formula, symmetry, system, theory, remark, result, experiment
monoclinic BaZnV₂O₇, P2₁/c, T = 300 K, r2SCAN meta-GGA, -, lattice thermal conductivity (a) 1.2 W/(m K); lattice thermal conductivity (b) 0.74 W/(m K); lattice thermal conductivity (c) 0.85 W/(m K), -
hexagonal Zr₄C₃As, P6₃/mmc, -, r2SCAN meta-GGA, -, unscreened plasma energy of free electrons 3.81 eV; least unscreened plasma energy over polarisations 1.94 eV; lowest plasmon 19.75 eV; sunlight absorbed by an opaque piece 50 %; daylight through a 10 nm film 33 %; width of hyperbolic range 0.36 eV, -
monoclinic RbAgHg₂Br₆, C2/c, -, r2SCAN+rVV10, -, calculated least direct gap 1.55 eV; calculated band gap with spin-orbit coupling 1.53 eV, -
Y6PtAs2S3, C2/m, -, r2SCAN meta-GGA, -, shear modulus 48.5 GPa; Young's modulus 122 GPa; Poisson ratio 0.26; density 5.86 g/cm³; hydrostatic bulk modulus 84.1 GPa; universal anisotropy index 0.65, -
cubic La₃MgO(110), Pm-3m, terminated by a half-occupied layer of La over LaMgO, r2SCAN+rVV10, -, outer atoms move out from slab middle (La) -0.10 Å, -
rock salt CaO, -, -, r2SCAN meta-GGA, -, mean static permittivity 14.2; mean polar phonon 70 meV; mean phonon 36 meV, "static permittivity = 11.8 (283 K, dielectric measurement at 2 MHz)"
trigonal KBiVBr₆, P-31c, -, r2SCAN+U+rVV10, -, energy above hull 30 meV/atom; density 4.27 g/cm³; formation energy with spin-orbit coupling -1.154 eV/atom, -
trigonal KAg₂FeV₂O₈, P-3, -, r2SCAN+U, -, calculated band gap 2.1 eV, -
monoclinic Zn₂Cr₂O₇, Cm, -, r2SCAN+U, -, elastic constant (C11) 174 GPa; elastic constant (C12) 79.8 GPa; elastic constant (C13) 75.2 GPa; elastic constant (C22) 173 GPa; elastic constant (C23) 108 GPa; elastic constant (C33) 189 GPa, -
tetragonal Mn₅FeCo₄, P4/mmm, -, r2SCAN meta-GGA, -, log moment slope with log volume 0.54; hydrostatic bulk modulus 169 GPa, -
tetragonal LiAcPt₂In, I-4m2, -, r2SCAN meta-GGA, -, wavelength (dip in reflectance) 480 nm; reflectance (dip in reflectance) 35 %, -
P-4m2 Si3Ge(112) [diamond structure (110)] on I-42d CuAlS2(110), -, -, HSE06 hybrid DFT, not checked against measurements, valence offset (film less substrate) 1.58 eV, -
BaNi12B6, R-3m, -, r2SCAN meta-GGA, -, rms displacement along one axis at 0 K (Ba) 0.034 Å; rms displacement along one axis at 0 K (Ni) 0.039 Å; rms displacement along one axis at 0 K (B) 0.060 Å, -
monoclinic BaCm₂F₈, C2/m, -, r2SCAN meta-GGA, -, field gradient Vzz (Ba) 5.39 ×10²¹ V/m²; field gradient's asymmetry (Ba) 0.26; quadrupole coupling size (Ba) 30.8 MHz; highest NQR line (Ba) 15.6 MHz, -
monoclinic Hf₂Ru₃Si₄, C2/c, -, r2SCAN meta-GGA, -, states at the Fermi level per eV per atom of its element (Hf 5d) 0.50; states at the Fermi level per eV per atom of its element (Ru 4d) 0.49; states at the Fermi level per eV per atom of its element (Si 3p) 0.11, -
Pr2NiO4, P42/ncm, -, r2SCAN+U, -, elastic constant (C11) 155 GPa; elastic constant (C12) 135 GPa; elastic constant (C13) 110 GPa; elastic constant (C33) 289 GPa; elastic constant (C44) 73.7 GPa; elastic constant (C66) 109 GPa, -
Cs3Pb2NpS6, C2/m, -, r2SCAN+rVV10, -, distance to the next valence band of its spin 0.15 eV, -
triclinic ordered Hf₀.₇₅Ti₀.₂₅O₂, P-1, "neutral titanium vacancy defect, Ti-rich growth conditions", r2SCAN meta-GGA, -, change of net moment 0.0 μB, -
trigonal ScAlWO₆, P-31c, -, r2SCAN meta-GGA, -, quadrupole coupling size (O) 1.28 MHz; highest NQR line (O) 0.364 MHz, -
cubic Pa₆CBr₁₅, Im-3m, -, r2SCAN+rVV10, -, energy above hull 83 meV/atom; cohesive energy 4.70 eV/atom; density 6.41 g/cm³, -
tetragonal YRhIrGa₂, I-4m2, -, r2SCAN meta-GGA, -, interband ε2 (0.5 eV) 37; interband ε2 (0.75 eV) 19; interband ε2 (1 eV) 21; interband ε2 (1.25 eV) 22; interband ε2 (1.5 eV) 21; interband ε2 (2 eV) 17, -
trigonal Rb₃Hg₂MnCl₉, P-3m1, -, r2SCAN+U+rVV10, -, mean spins with what they induce (Mn) 5 μB, -
orthorhombic LuRhPtAu, Pmmm, -, r2SCAN meta-GGA, -, density of states within about 0.2 eV of the Fermi level 0.706 states/eV per atom; mean Fermi velocity 3.703 10⁵ m/s, -
monoclinic GaBr, C2/m, -, r2SCAN+rVV10, -, hole mass (along b) 0.070 m_e; hole mass (at 6° from a) 1.0 m_e; hole mass (at 6° from the normal to the ab plane) 3.6 m_e, -
ScWRh6, P4/mmm, -, r2SCAN meta-GGA, -, colour CIELAB (L*) 85; colour CIELAB (a*) 0.00; colour CIELAB (b*) 4; colour CIELAB (C*) 4, -
Sc2MnNiAu8, I4/mmm, -, DFT-LDA, -, magnetic moment 0.3 μB/atom, -
K2S2O5, P21/m, -1.5% biaxial strain in the (001) plane, PET-MAD-S 1.6+D3(BJ) (machine-learned potential), -, lowest optical phonon at the zone centre (negative if imaginary) 54.80 cm⁻¹, -
GeTe, R-3m, -, r2SCAN+rVV10, -, mean Bader basin volume (Ge) 19.6 Å³; mean Bader basin volume (Te) 37.3 Å³, -
hexagonal CdSe (10-10)/HfGeO₄ (112) stack, -, -, r2SCAN+rVV10 with HSE06 band edges, -, valence offset (film less substrate) 2.84 eV; conduction offset (film less substrate) -1.95 eV, -
monoclinic C₄H₁₀Cl₂N₆O₄Zn, P2₁/c, at p = 8 GPa, BEEF-vdW, -, volume 9 Å³/atom, C4H10Cl2N6O4Zn (P21/c) at ambient pressure: volume = 10.23 Å³/atom (diffraction)
monoclinic NH₄La(C₂O₄)₂, P2₁/c, -, r2SCAN+rVV10, -, bulk over shear modulus 2.32; longitudinal sound speed 4.46 km/s; transverse sound speed 2.33 km/s; mean sound speed 2.61 km/s; Debye temperature 355 K; minimum lattice thermal conductivity 1.1 W/(m K), -
orthorhombic BaGe₆N₈, Imm2, -, r2SCAN meta-GGA, signs depend on the cell's orientation, second-harmonic coefficient (d33) -8.92 pm/V; second-harmonic coefficient (d32) 3.54 pm/V; second-harmonic coefficient (d31) 1.48 pm/V, -